First-principles data

According to r2SCAN+U, Cr$_{2}$UO$_{6}$ (P$\bar{3}$1m) has a V$_{zz}$(Cr) of -0.021 ×10²¹ V/m², an asymmetry parameter of the electric field gradient at Cr of 0.00, an abs(C$_{Q}$) for Cr of 0.076 MHz, a max. NQR freq. (Cr) of 0.038 MHz, a V$_{zz}$(O) of -5.11 ×10²¹ V/m² and an asymmetry parameter of the electric field gradient at O of 0.50.
At the HSE06 hybrid DFT level, Cs$_{5}$Br$_{2}$Cl$_{3}$ (C2/m) shows a computed E$_{gap}$ of 5.7 eV.
According to r2SCAN meta-GGA, Pd$_{5}$Cu$_{7}$ (C2/m) has a formation energy per atom of -0.1 eV/atom.
At the r2SCAN meta-GGA level, LaPrAl (P6$_{3}$/mmc) shows a r.m.s. velocity on the Fermi surface of 3.23 10⁵ m/s, a plasma energy along the a direction of 2.88 eV, a plasma frequency along the b axis of 2.88 eV and a plasma frequency ω$_{p}$ along c of 4.06 eV.
According to r2SCAN meta-GGA, Pd$_{5}$Ag$_{2}$Si$_{3}$ (Cmcm) has a computed E$_{gap}$ of 0.0 eV.
According to r2SCAN with HSE06 band edges, O vacancy in K2Cd(SeO3)2 (R-3m) has a (0/+) thermodynamic transition level above the valence band edge of 2.24 eV and a (0/+) thermodynamic transition level below the conduction band edge of 3.23 eV.
According to HISS, an isolated sheet of Fe$_{2}$Ga$_{2}$S$_{5}$ (P6$_{3}$/mmc) (thickness of 2 layers) (remark: not the ground state; doubtful) has a conduction band minimum below the vacuum level of 3.3 eV.
According to r2SCAN + SOC, Ni5Rh6Cu (Immm) has a Cu orbital moment for magnetization along the b axis of 0.004 μB.
According to r2SCAN+rVV10, La$_{2}$NTe (Cccm) has a distance to the convex hull of 24 meV per atom, a cohesive energy of 5.67 eV/atom, a density of 6.14 g cm⁻³ and a ΔE$_{f}$ with SOC of -1.729 eV/atom.
According to r2SCAN meta-GGA, CaMnCuC (P4/nmm) has a real part of the dielectric function at 633 nm of -3.0 and an absorptive part ε$_{2}$ of the complex permittivity for 633 nm light of 14.
At the r2SCAN meta-GGA level, Ni5Pt (Amm2) shows a density of states at the Fermi level of 1.27 per eV per atom.
At the r2SCAN meta-GGA level, W$_{5}$Mo (Cmmm) shows a density of states at the Fermi level of 0.43 per eV per atom.
At the r2SCAN+D3(BJ)-ATM level, the (1 1 0) Bi$_{2}$Si$_{2}$O$_{7}$ surface (C2/m) (5.6 Å slab) shows an E$_{vac}$ − E$_{VBM}$ of 6.5 eV.
At the r2SCAN+rVV10 with HSE06 band edges level, the point defect O$_\text{As}$ in CdSnAsP (I2$_{1}$2$_{1}$2$_{1}$) (optimal growth conditions for forming the defect) (remark: further charges may be stable) shows a formation energy with the Fermi level at midgap of 1.73 eV.
According to r2SCAN meta-GGA, AgInGeS3 (Cmcm) has an effective hole mass parallel to b of 0.44 m_0, a hole effective mass along c of 0.49 m_0 and an effective mass of holes in the a direction of 1.6 m_0.
At the r2SCAN meta-GGA level, AlB$_{3}$N$_{3}$P (Amm2) shows an average DOS within approximately ±0.2 eV of the Fermi level of 0.151 states/eV per atom.
At the r2SCAN+rVV10 level, C$_{5}$H$_{6}$ClCrNO$_{3}$ (Cc) shows a volume of 11 Å3/atom. As measured, it has a volume of 11.87 Å³/atom (120 K, diffraction).
According to GGA-PBEsol, W$_{3}$Ag (Cmmm) has a volume of 16 Å3/atom.
At the r2SCAN+rVV10 level, the (100) surface of Cu3In3SiSe8 (P-4) (ending in half a plane of CuIn2 over 2 Se, from the bulk band edges) shows a conduction band minimum below the vacuum level of 4.7 eV.
According to r2SCAN+rVV10, RbLiSb2Cl8 (P-1) has a ⟨V$_{Bader}$⟩(Rb) of 27.8 Å3, a ⟨V$_{Bader}$⟩(Li) of 4.0 Å3, a ⟨V$_{Bader}$⟩(Sb) of 22.9 Å3 and a ⟨V$_{Bader}$⟩(Cl) of 32.4 Å3.
At the r2SCAN+U level, PbCoPaO$_{5}$ (C2/c) shows a ⟨μ$_{spin}$(Co)⟩ including induced moments of 4 μB.
According to r2SCAN meta-GGA, ZnAuF6 (R-3) has an in-plane (ab) electron effective mass of 5.7 m_0 and a m$_{e}$* along c of 2.6 m_0.
At the r2SCAN+rVV10 level, YGaI (P$\bar{3}$m1) shows an imaginary part of the interband dielectric function at 0.5 eV of 0.31, an imaginary part of the interband dielectric function at 0.75 eV of 1.4, an imaginary part of the interband dielectric function at 1 eV of 6.4, an imaginary part of the interband dielectric function at 1.25 eV of 11, an imaginary part of the interband dielectric function at 1.5 eV of 6.5 and an imaginary part of the interband dielectric function at 2 eV of 17.
According to r2SCAN+rVV10, Cd$_{5}$Se$_{4}$S (P3m1) has a 4d orbital population per Cd atom (occupied states) of 10, a normalized first moment of the occupied Cd 4d projected density of states about the VBM of -7.89 eV, a 4p orbital population per Se atom (occupied states) of 5.2, a normalized first moment of the occupied Se 4p projected density of states about the VBM of -2.04 eV, a 3p orbital population per S atom (occupied states) of 5.2 and a normalized first moment of the occupied S 3p projected density of states about the VBM of -2.37 eV.